Laboratory data

## CH (P-4n2, 64 atoms per cell, 15 K, diffraction)
Measured results
cell volume V: 541 Å³